| Formula | Symmetry | Case | Functional | Result | lab value |
|---|---|---|---|---|---|
| hexagonal diamond silicon (Si) | P6_3/mmc | - | DFT-PBEsol | lowest zone-center optical phonon frequency (negative if imaginary) 93.56 1/cm; isotropically averaged linear thermal expansion coefficient (TEC) at 300 K 1.948 ×10⁻⁶ K⁻¹; CTE perpendicular to c at 300 K 1.823 ×10⁻⁶ K⁻¹; linear thermal expansion coefficient parallel to the c axis at 300 K 2.197 ×10⁻⁶ K⁻¹; average Grüneisen parameter at 300 K 0.331; isobaric heat capacity at 300 K 20.01 J/(mol K) | Si (Fd-3m): linear thermal expansion coefficient 2.62 10⁻⁶/K (at 300 K), Grüneisen parameter 0.45 (298 K); Si (diamond cubic, Fd-3m): linear thermal expansion coefficient 2.6 10⁻⁶/K (300 K); Si (diamond structure, Fd-3m): linear thermal expansion coefficient 2.6 10⁻⁶/K (298 K); Si (diamond, Fd-3m): heat capacity 20 J/(mol K) (300 K) |
| platinum monosulfide (PtS) | P4_2/mmc | at 2.5 GPa | PET-OMAD-S (machine-learned potential) | lowest zone-center optical phonon frequency (negative if imaginary) 105.9 1/cm; isotropically averaged linear thermal expansion coefficient (TEC) at 300 K 2.029 ×10⁻⁶ K⁻¹; CTE perpendicular to c at 300 K -5.622 ×10⁻⁶ K⁻¹; linear thermal expansion coefficient parallel to the c axis at 300 K 17.33 ×10⁻⁶ K⁻¹; average Grüneisen parameter at 300 K 0.398; isobaric heat capacity at 300 K 43.36 J/(mol K) | PtS (P42/mmc) at ambient pressure: heat capacity 43.4 J/(mol K) (298.15 K) |
| CaRu2As2 | I4/mmm | - | PET-OMAD-S (machine-learned potential) | lowest zone-center optical phonon frequency (negative if imaginary) 138.8 1/cm; isotropically averaged linear thermal expansion coefficient (TEC) at 300 K 12.92 ×10⁻⁶ K⁻¹; average Grüneisen parameter at 300 K 1.800; isobaric heat capacity at 300 K 118.65 J/(mol K); entropy at 298.15 K 158.00 J/(mol K) | - |
| CoAsS | P213 | - | PET-OMAD-S (machine-learned potential) | lowest zone-center optical phonon frequency (negative if imaginary) 152.4 1/cm; isotropically averaged linear thermal expansion coefficient (TEC) at 300 K 8.374 ×10⁻⁶ K⁻¹; average Grüneisen parameter at 300 K 1.423; isobaric heat capacity at 300 K 65.73 J/(mol K); entropy at 298.15 K 66.87 J/(mol K) | CoAsS (Pca21): heat capacity 68.7 J/(mol K) (283 to 373 K, mean over range) |
| CuAl | P-6m2 | - | DFT-PBEsol | lowest zone-center optical phonon frequency (negative if imaginary) 179.8 1/cm; isotropically averaged linear thermal expansion coefficient (TEC) at 300 K 16.99 ×10⁻⁶ K⁻¹; CTE perpendicular to c at 300 K 21.24 ×10⁻⁶ K⁻¹; linear thermal expansion coefficient parallel to the c axis at 300 K 8.503 ×10⁻⁶ K⁻¹; average Grüneisen parameter at 300 K 2.133; isobaric heat capacity at 300 K 47.48 J/(mol K) | CuAl (C2/m): linear thermal expansion coefficient 11.9 10⁻⁶/K, heat capacity 48.2 J/(mol K) (298 K) |
| wurtzite zinc sulphide (ZnS) | - | at 5 GPa | DFT-PBEsol | lowest zone-center optical phonon frequency (negative if imaginary) 63.20 1/cm; isotropically averaged linear thermal expansion coefficient (TEC) at 300 K 3.714 ×10⁻⁶ K⁻¹; CTE perpendicular to c at 300 K 3.944 ×10⁻⁶ K⁻¹; linear thermal expansion coefficient parallel to the c axis at 300 K 3.253 ×10⁻⁶ K⁻¹; average Grüneisen parameter at 300 K 0.552; isobaric heat capacity at 300 K 44.32 J/(mol K) | ZnS (phase not stated) at ambient pressure: Grüneisen parameter 0.76 (298 K), heat capacity 11 cal/(mol K); ZnS (wurtzite 2H, P63mc) at ambient pressure: linear thermal expansion coefficient 6.2 10⁻⁶/K (298 K, average coefficient) |
| ordered Cd0.5Zn0.5S | P-4m2 | - | DFT-PBEsol | lowest zone-center optical phonon frequency (negative if imaginary) 61.83 1/cm; isotropically averaged linear thermal expansion coefficient (TEC) at 300 K 5.381 ×10⁻⁶ K⁻¹; average Grüneisen parameter at 300 K 0.647; isobaric heat capacity at 300 K 45.84 J/(mol K); entropy at 298.15 K 65.92 J/(mol K) | - |
| sodium titanium disulfide (NaTiS2) | R-3m | - | DFT-PBEsol | lowest zone-center optical phonon frequency (negative if imaginary) 153.7 1/cm; isotropically averaged linear thermal expansion coefficient (TEC) at 300 K 16.60 ×10⁻⁶ K⁻¹; CTE perpendicular to c at 300 K 17.48 ×10⁻⁶ K⁻¹; linear thermal expansion coefficient parallel to the c axis at 300 K 14.83 ×10⁻⁶ K⁻¹; average Grüneisen parameter at 300 K 1.539; isobaric heat capacity at 300 K 94.20 J/(mol K) | - |